DFT results

* Zr₃O₃N₂ [Cmcm]: HSE06 volume 14.2 Å3/atom
* Sn(O₁₋ₓSₓ)₂ (x = 0.131) [P4₂/mnm], disordered solid solution: r2SCAN volume 13.3 Å3/atom
* CaMgAl₂O₅ [Cm]: MACE-MPA-0 (machine-learned potential) volume 11.0 Å3/atom
* MnGa₇Rh₈F₄₈ [P1̄]: r2SCAN0 volume 11.6 Å3/atom
* NaAlS₂ [R3̄m]: MACE-MPA-0 (machine-learned potential) volume 18.3 Å3/atom
* BeZnTe2 [Cm]: MACE-MPA-0 (machine-learned potential) volume 26.3 Å3/atom
* CsTlSbF₅ [Cmcm]: r2SCAN volume 20.5 Å3/atom
* LaAl₂Si₂ [P3̄m1]: r2SCAN volume 21.7 Å3/atom
* PbSn₂Po₃ [I4/mmm]: r2SCAN+rVV10 volume 34.6 Å3/atom
* Ni₅InSn₂ [R3m], at 2 GPa: r2SCAN volume 14.8 Å3/atom
* RhGa₃ [P4₂/mnm]: vdW-DF3-opt2 volume 17.6 Å3/atom [expt.: RhGa3 (Cmc21): volume = 15.56 Å³/atom (diffraction)]
* TiSn₃C₄ [R3m]: vdW-DF-cx volume 15.6 Å3/atom
* Ti₆Fe₅In₂ [Cmmm]: r2SCAN volume 15.3 Å3/atom
* ordered Al₀.₅Ga₀.₅Co [Fm3̄m]: HSE06 volume 11.3 Å3/atom
* K₂TbYTe₄ [P2/m]: r2SCAN+rVV10 volume 35.0 Å3/atom
* Zr₃Pt₃Zn₂Ga [Amm2]: PET-MAD-S 1.6 (machine-learned potential) volume 17.4 Å3/atom
* Pb2CdS2Se [P-3m1], at 1 GPa: LDA volume 23.3 Å3/atom
* ZrP2O6F2 [P-3m1]: HSE06+D3 volume 13.7 Å3/atom
* Co₅Cu [P2/m], biaxially strained by +1.5% in the (010) plane: PBEsol volume 10.7 Å3/atom
* RuNi₃Ag₃Al [R3m]: PBEsol volume 13.6 Å3/atom
* Ti₆Al₂N [P3̄m1]: HSE12s volume 14.9 Å3/atom
* NiPtZn2 [I4/mmm]: r2SCAN volume 13.0 Å3/atom
* ordered In₀.₂₅Ga₀.₇₅P₀.₂₅Sb₀.₅As₀.₂₅ [Pmm2]: LDA volume 25.4 Å3/atom
* TiNbRu₃Ag [Amm2]: HISS volume 14.8 Å3/atom